formula; space group; system; experimental value; functional; remark; result
La2MgCo; P4/mmm; -; -; r²SCAN; -; magnetization M 0.3 μB/atom
B2Eu3O6; C2/c; 600 K; -; r²SCAN; -; "lattice heat conductivity 1.5 W/(m K); lattice thermal conductivity κ_pure of isotopically pure material 1.5 W/(m K); lattice thermal conductivity κL for 100 nm grains 1.3 W/(m K); lattice contribution to the thermal diffusivity 0.55 mm²/s; isochoric heat capacity Cv 2.70 MJ/(m³ K); Cv-weighted anharmonic phonon linewidth as % of frequency 5.1"
Ag2Ga2S3Te; C2; p-type transport; -; r2SCAN+SOC; -; "(S²σ/τ)_max at T = 300 K 17 ×10¹⁰ W/(m K² s); (S²σ/τ)_max at T = 600 K 28 ×10¹⁰ W/(m K² s); (S²σ/τ)_max at T = 900 K 31 ×10¹⁰ W/(m K² s)"
C8H20N2O2S; C2/c; -; -; HSE; -; "calculated direct band gap 6.92 eV; calculated band gap including spin-orbit coupling 6.92 eV"
Rb4BiPu3O12; P-1; -; -; r2SCAN+U; -; "valence band edge splitting ΔEv between spin channels 0.04 eV; energy separation between the spin-up and spin-down conduction band minima 0.14 eV"
Ge3La2PdZn4; P-4m2; -; -; r²SCAN; -; "interband ε2 at 0.5 eV 32; interband ε2 at 0.75 eV 24; interband ε2 at 1 eV 31; interband ε2 at 1.25 eV 22; interband ε2 at 1.5 eV 24; interband ε2 at 2 eV 25"
NiPt3S4; P42/m; -; -; r²SCAN; -; calculated energy gap 0.6 eV
Ca2Hf7O16; R-3; -; -; r²SCAN; -; "C11 327 GPa; C12 135 GPa; C13 127 GPa; C33 322 GPa; C44 107 GPa; C14 0.5 GPa"
CuAu5In2; Pbam; -; -; r²SCAN; -; "electric field gradient Vzz at Cu 2.05 ×10²¹ V/m²; (Vxx − Vyy)/Vzz at the Cu site 0.04; magnitude of CQ(Cu) 10.9 MHz; highest zero-field quadrupole resonance frequency of the Cu nuclei 5.45 MHz; electric field gradient Vzz at In 2.75 ×10²¹ V/m²; (Vxx − Vyy)/Vzz at the In site 0.44"
AsSbSe3; P21/c; -; -; r2SCAN+rVV10; -; "modulus of rigidity (G) 14 GPa; Young's modulus (Y) 34 GPa"
Br8KPu3; Pm-3m; -; -; r2SCAN+rVV10; -; "Js 0.52 T; spin polarization at the Fermi level 100 %"
Al2Fe3Si3; P-1; -; bulk modulus 152 GPa (polycrystal, 98% dense, ultrasonic sound velocities); r²SCAN; -; "rate of change of the band gap with pressure 0.3 meV/GPa; calculated derivative of the band gap with respect to ln V -0.06 eV; calculated direct-gap volume deformation potential aV -0.62 eV; K 187 GPa"
Sn5Te7; C2/m; -; -; r2SCAN+rVV10; -; "plasma frequency 1.66 eV; Fermi-surface rms average of vF 3.05 ×10⁵ m/s; interconnect figure of merit ρλ 61.9 ×10⁻¹⁶ Ω m²; minimum unscreened plasma frequency 0.97 eV; maximum plasma frequency 2.27 eV; product of bulk resistivity and mean free path (ρ0λ) along the optimal axis 36.7 ×10⁻¹⁶ Ω m²"
Cr2K3S6Sc; C2/m; -; -; r²SCAN; -; CBM effective mass 2.50 m₀
Ag8CaZn2; C2/m; -; -; r²SCAN; -; E_f -0.1 eV per atom
(10-11)-oriented Laves phase Fe3GeU2 surface; -; outermost layer a half-occupied layer of Ge, subsurface UFe; -; r²SCAN; -; displacement of surface germanium atoms away from the middle of the slab -0.03 Å
(001)-oriented Ag2In2S3Te surface; C2; outermost layer S, subsurface In, from the bulk band edges; -; r2SCAN+rVV10; -; conduction band minimum below the vacuum level 5.2 eV
Mg12In3Ga; P4/mmm; -; -; r²SCAN; metallic, and in good metals electrons carry most of the heat; "ratio of bulk to shear moduli (K/G) 1.99; longitudinal speed of sound 4.73 km/s; transverse sound velocity 2.60 km/s; Debye sound velocity vD 2.89 km/s; θD 309 K; lower limit of lattice thermal conductivity 0.71 W/(m K)"
Cu2PtY8; C2/m; -; -; r²SCAN; -; "plasma frequency 2.01 eV; Fermi-surface rms average of vF 2.30 ×10⁵ m/s; interconnect figure of merit ρλ 30.2 ×10⁻¹⁶ Ω m²; minimum unscreened plasma frequency 1.83 eV; maximum plasma frequency 2.31 eV; product of bulk resistivity and mean free path (ρ0λ) along the optimal axis 24.3 ×10⁻¹⁶ Ω m²"
Ga3Hf2Ni; Cm; -; -; r2SCAN+DMFT at 600 K with a fixed double counting, paramagnetic; -; "charge gap of the paramagnetic DMFT solution 0.0 eV; mass renormalisation factor within DMFT 1.07; Sommerfeld parameter γ per f.u. in dynamical mean-field theory (DMFT) 5.7 mJ/(mol K²); largest instantaneous local magnetic moment along one axis from DMFT 1.01 μB; largest long-lived local moment of the paramagnet along a single axis from dynamical mean-field theory 0.05 μB"
SrGe2O5; P-1; electrons; -; r2SCAN+SOC; -; "absolute Seebeck coefficient S(T = 300 K) at doping level N = 1e+18 cm⁻³ -358 μV K⁻¹; absolute Seebeck coefficient S(T = 300 K) at doping level N = 1e+19 cm⁻³ -173 μV K⁻¹; absolute Seebeck coefficient S(T = 300 K) at doping level N = 1e+20 cm⁻³ -50 μV K⁻¹"
B3Ca5FO9; Cm; p-type transport; -; HSE06+SOC; -; "absolute Seebeck coefficient S(T = 300 K) at doping level N = 1e+18 cm⁻³ 705 μV K⁻¹; absolute Seebeck coefficient S(T = 300 K) at doping level N = 1e+19 cm⁻³ 507 μV K⁻¹; absolute Seebeck coefficient S(T = 300 K) at doping level N = 1e+20 cm⁻³ 311 μV K⁻¹; absolute Seebeck coefficient S(T = 300 K) at doping level N = 1e+21 cm⁻³ 124 μV K⁻¹"
AgCrHfS4; Imma; -; -; r²SCAN; -; "electric field gradient Vzz at Hf -10.1 ×10²¹ V/m²; (Vxx − Vyy)/Vzz at the Hf site 0.35; magnitude of CQ(Hf) 821 MHz; highest zero-field quadrupole resonance frequency of the Hf nuclei 174 MHz"
(201)-oriented Si2Zr3 surface; P4/mbm; -; -; r²SCAN; -; γ_surf 2.0 J m-2